Calculated properties

Compound; Symmetry; Case; Functional; Remark; Result; measured
elpasolite-type (NH4)2NaAlF6; -; p-type transport; r2SCAN with spin–orbit coupling; The holes are so heavy that they may hop rather than move in bands, which the calculation assumes; "Seebeck coefficient at 600 K (doping 1e+18 per cm³) 887 μV/K; Seebeck coefficient at 600 K (doping 1e+19 per cm³) 689 μV/K; Seebeck coefficient at 600 K (doping 1e+20 per cm³) 490 μV/K; Seebeck coefficient at 600 K (doping 1e+21 per cm³) 291 μV/K"; -
Na2VBr4; No. 65; -; r2SCAN+U+rVV10; -; calculated least direct gap 2.92 eV; -
Ba4Ti3O10; Fmm2; Ti vacancy, site 8c at 0 0.14 0.49; r2SCAN with HSE06 band edges; further charges may be stable; "transition level above valence band (+2/0) 0.93 eV; transition level below conduction band (+2/0) 2.91 eV; transition level above valence band (-3/-4) 1.69 eV; transition level below conduction band (-3/-4) 2.16 eV"; -
RbLi2SeCl; No. 107; same cell size and shape as CsLi2SeCl; HSE06+BSE; -; "binding energy of the lowest direct exciton 0.687 eV; energy of the lowest bright exciton 3.106 eV; refractive index at 589 nm with excitons 2.016"; -
Ce3MnGaS7; No. 173; -; r2SCAN shifted to the HSE06 gap; -; "refractive index at 589 nm (across c) 2.48; refractive index at 589 nm (along c) 2.47"; -
h-BN; -; beryllium-vacancy pair (Be_B–Va_B); HSE06 hybrid DFT; "Be_B–v_B(0) can rearrange into a lower defect; Be_B–v_B(0) has rearranged away from the named sites; Be_B–v_B can rearrange into a lower defect; v_B can rearrange into a lower defect"; binding energy (positive if they attract) (Be_B(0) + v_B(0) → Be_B–v_B(0)) 2.35 eV; -
Ag3Al; Pmm2; on the lattice of Ag3In; r2SCAN meta-GGA; doubtful: the k-mesh, or the interpolation on it, may be too coarse; density of states within about 0.2 eV of the Fermi level 0.309 states/eV per atom; -
kesterite Ag2ZnSiSe4; -; silicon-site aluminum; r2SCAN with HSE06 band edges; -; "transition level above valence band (0/-1) 0.19 eV; transition level below conduction band (0/-1) 1.78 eV"; -
Rb2Se2; No. 189; selenium-site antimony, 4h (1/3, 2/3, z) site with z = 0.2; r2SCAN+rVV10 with HSE06 band edges; -; "unpaired electrons (charge +1) 2; unpaired electrons (charge 0) 1"; -
Ga2Al3BAs6; No. 8; -1.2% isotropic strain within the (010) plane; r2SCAN meta-GGA; doubtful; hole mass (harmonic mean over directions) 0.224 m_e; -
tetragonal Pr2MoO6; No. 142; -; r2SCAN meta-GGA; -; bulk modulus 110 GPa; -
V3WFe2; No. 123; -; r2SCAN with spin–orbit coupling; -; spin magnetisation 0.23 T; -
CsTe2O6; No. 166; -; GW (G0W0@r2SCAN); -; "calculated least direct gap 1.69 eV; quasiparticle weight at valence top 0.74; quasiparticle weight at conduction bottom 0.76; calculated band gap with spin-orbit coupling 1.67 eV; calculated least direct gap with spin-orbit coupling 1.69 eV"; band gap = 1.36 eV (powder, diffuse reflectance)
Ba2CoF6; No. 139; (001) face, top layer F, then Ba, from the bulk band edges; r2SCAN+U; -; surface electron affinity 1.68 eV; -
zinc-blende BP; No. 216; boron-site silicon; r2SCAN with HSE06 band edges; further charges may be stable; "transition level above valence band (+1/0) 1.91 eV; transition level below conduction band (+1/0) 0.05 eV"; -
Na2MgZrSe4; No. 10; -0.5% isotropic strain within the (010) plane; DFT (PBEsol); without LO-TO splitting; highest zone-center phonon frequency 272 cm-1; -
CaPt2O6; No. 162; -; r2SCAN meta-GGA; -; "absorption of a small sphere in water (400 to 700 nm) 5.5 μm²/μm³; absorption of a small sphere in water (700 to 1350 nm) 9.4 μm²/μm³"; -
Cs2SrHgF6; Fm-3m; -; r2SCAN meta-GGA; -; "electron density of states mass 0.69 m_e; effective density of conduction states at 300 K 1.4e+19 per cm³; distance to the next conduction band 3.38 eV; hole mass 1.9 m_e; hole density of states mass 14 m_e; effective density of valence states at 300 K 1.3e+21 per cm³"; -
PbSnO4; No. 82; -; HSE06 hybrid DFT; -; calculated band gap 2.63 eV; -
Ti2Nb4CN5; No. 1; -; DFT (PBEsol); -; density of states within about 0.4 eV of the Fermi level 0.428 states/eV per atom; -
Ca4N2ClI; No. 166; -; DFT (PBEsol); -; "hole mass (harmonic mean over directions) 0.565 m_e; shear modulus (Hill average) 38.98 GPa; Young's modulus (Hill average) 96.04 GPa; elastic constant C11 127.8 GPa; elastic constant C12 36.94 GPa"; -
Cs6Cd6Te11; No. 55; -; r2SCAN+rVV10; -; volume 40.8 Å³/atom; -
K3AuI6; No. 14; -; r2SCAN+rVV10; -; bulk modulus 12 GPa; -
LaSc5Ir4; No. 123; -; r2SCAN meta-GGA; -; "absorption of a small sphere in water (400 to 700 nm) 23 μm²/μm³; absorption of a small sphere in water (700 to 1350 nm) 4.2 μm²/μm³"; -
C15H9Br2NO3; No. 2; -; r2SCAN+rVV10; -; formation energy -0.03 eV/atom; -
Sr2AmTaO6; No. 14; -; r2SCAN shifted to the HSE06 gap; -; "onset of direct absorption at 1 per μm 3.18 eV; calculated onset above band gap 0.18 eV; onset of direct absorption at 10 per μm 3.33 eV; direct absorption at 589 nm 0.00 per μm; efficiency of an ideal solar cell 0.5 μm thick by direct absorption 2.0 %"; -
NbV3Ni2; No. 42; -; r2SCAN meta-GGA; -; "density 7.527 g/cm³; mean distance to the nearest neighbour 2.442 Å; lattice constant a 4.667 Å; lattice constant b 8.368 Å; lattice constant c 8.205 Å; mean distance from the V site to its 15 nearest neighbours 2.838 Å"; -
Cu2HgF8; No. 124; -; r2SCAN meta-GGA; -; "nearest neighbours (Cu–F) 1.76 Å; nearest neighbours (Hg–F) 2.36 Å"; -
C7H3FIN; No. 2; -; r2SCAN+rVV10; -; "mean Bader charge (C) 0.21 e; mean Bader charge (H) 0.10 e; mean Bader charge (N) -1.28 e; mean Bader charge (I) 0.19 e; mean Bader charge (F) -0.69 e"; -
SrMnO(BO3); Pnma; at 600 K; r2SCAN+U; -; "lattice thermal conductivity (a) 1.5 W/(m K); lattice thermal conductivity (b) 2.3 W/(m K); lattice thermal conductivity (c) 1.8 W/(m K)"; -
rutile MnF2; -; -; vdW-DF3-opt2; -; spin moment of Mn 4.13 μB; ordered moment = 5 μB (rutile, for Mn)
Ca2Au; No. 62; -; r2SCAN meta-GGA; -; "electrons per atom (filled shells, Au 5d) 9.8; band centre from the Fermi level (filled shells, Au 5d) -4.78 eV"; -